[GGA-PBEsol] tetragonal Au2InBS4 [I-4, No. 82] (remark: doubtful: the gap is so narrow that the bands may be crossed or inverted): computed Eg^dir = 0.308 eV
[HSE] tetragonal BeAg2SnSe4 [I-4, No. 82]: computed Eg^dir = 1.423 eV
[HSE12s] SbSeCl [P21/m]: computed Eg^dir = 1.604 eV
[HSE] In5AsSb4 [I-4m2]: computed Eg^dir = 0.151 eV
[TASK] rhombohedral AlSCl [R3m, No. 160]: computed Eg^dir = 5.554 eV
[HSE] monoclinic Zr2Ti2S7Se [Cm, No. 8], under 4 GPa pressure: computed Eg^dir = 0.204 eV
[M05-2X] ZnP2 [Pna21]: computed Eg^dir = 4.539 eV [measured: ZnP2 (P43212): smallest direct gap 2.46 eV (at an unstated temperature)]
[HSE] tetragonal Lu2Ge2O7: computed Eg^dir = 5.665 eV
[GGA-PBEsol] tetragonal RbLiWO4 [I-4, No. 82], -1.2% axial strain in the [001] direction: computed Eg^dir = 5.003 eV
[HSE] rhombohedral Cd3ZnSe2Te2 [R3m, No. 160]: computed Eg^dir = 1.166 eV
[HSE12s] orthorhombic BiSbO4 [Cmmm, No. 65]: computed Eg^dir = 3.217 eV
[vdW-DF3-opt2] orthorhombic C3H5N3O8 [Cmc2_1, No. 36]: computed Eg^dir = 3.539 eV
[HSE] orthorhombic MgAsP [Pna2_1, No. 33]: computed Eg^dir = 2.213 eV
[TASK] MgCd3S3Te [Pmn21]: computed Eg^dir = 3.006 eV
[HSE] 3C-SiC [F-43m], +0.75% shear strain between [110] and [001]: computed Eg^dir = 5.798 eV [measured: unstrained SiC (3C, F-43m): smallest direct gap 6.0 eV (298 K)]
[HSE] orthorhombic Al4PAs3 [Pmm2, No. 25], -4.5% axial strain in the [001] direction: computed Eg^dir = 1.725 eV